{"formula": "Fe7(BF4)2F19", "sg": "No. 148", "xc": "r2SCAN+U", "largest site-resolved magnetic moment [μB]": 4.09, "volume magnetization μ0M [T]": 0.13, "energy change from FM to the most stable non-FM ordering [meV per magnetic atom]": -125}
{"formula": "HgZrI2", "sg": "R3m", "xc": "r2SCAN+rVV10", "conduction-band effective mass [m_0]": 0.55}
{"formula": "Ti3MoCo2Cu2", "sg": "No. 99", "xc": "EAM (force field)", "lowest optical-branch frequency at the BZ center (negative for an imaginary mode) [1/cm]": 35.46}
{"formula": "Ba3SrTi4O12", "sg": "No. 107", "case": "holes", "xc": "r2SCAN with spin–orbit coupling", "thermopower at 300 K for a doping level of 1e+18 cm⁻³ [μV/K]": 638, "thermopower at 300 K for a doping level of 1e+19 cm⁻³ [μV/K]": 440, "thermopower at 300 K for a doping level of 1e+20 cm⁻³ [μV/K]": 247, "thermopower at 300 K for a doping level of 1e+21 cm⁻³ [μV/K]": 77}
{"formula": "GeF2", "sg": "P212121", "xc": "r2SCAN", "volume per atom [Å³/atom]": 16.3, "expt.": "volume 16.73 Å³/atom (diffraction)"}
{"formula": "Ti4AuGaC2", "sg": "P-6m2", "xc": "r2SCAN", "compression modulus [GPa]": 160}
{"formula": "film of a-BO0.91N0.39 on GaN", "xc": "r2SCAN with hybrid band edges", "remark": "a learned potential made the glass", "valence-band offset (GaN minus BO0.91N0.39) [eV]": 0.451}
{"formula": "C10H11N3O", "sg": "Cc", "xc": "r2SCAN+rVV10", "main component Vzz of the EFG tensor at O [×10²¹ V/m²]": -15.2, "(Vxx − Vyy)/Vzz at the O site": 0.23, "magnitude of CQ(O) [MHz]": 9.39, "O NQR frequency ν_NQR (highest line) [MHz]": 2.79}